DFT results

formula	symmetry	case	functional	remark	volume [Å³/atom]	measured
VNiSi	Pnma	-	DFT-PBEsol	-	11.9	-
HfTaN	Cmmm	-	PET-OMAD-S (machine-learned potential)	-	14.2	-
CeCaH5	I41md	-	DFT (r2SCAN)	-	11.4	-
W0.641Sn0.359S2	R3m	random alloy	r2SCAN+rVV10	The semilocal gap was 0.05 eV narrower at other k-points than at the end members' valleys, so the gap is too wide by about that	20.1	-
tetragonal WNiSr2O6	-	-	DFT-PBEsol	-	12.0	volume 12.22 Å³/atom (diffraction)
AlAgSSe	Cc	-	hybrid DFT (HSE06)	-	23.0	-
PtPdCa2O6	P312	-	DFT (r2SCAN)	-	13.6	-
Zn10AuNi	Imm2	-	DFT-PBEsol	-	13.6	-